Crystal & Space group & Case & experiment & Method & Result \\
\hline
TlCuIF2 & P21/m & - & - & DFT-r2SCAN & conduction-band effective mass 1.20 m₀ \\
C54 TiGe$_{2}$ & Fddd & +3% [010] uniaxial strain & unstrained TiGe2 (Fddd): volume 15.97 Å³/atom (diffraction) & DFT-PBEsol & cell volume per atom 15.9 Å3/atom \\
chalcopyrite ZnSnAs2 & I-42d & -0.8% uniaxial strain along [001] & unstrained ZnSnAs2 (I-42d): band gap 0.7 eV (polycrystal, thermal gap from Arrhenius slope of high-temperature conductivity) & TASK & calculated energy band gap 0.78 eV \\
Ca$_{2}$FePdN & P4/mmm & - & - & DFT-r2SCAN & bulk resistivity times mean free path along the axis where the product is largest 75.2 ×10⁻¹⁶ Ω m² \\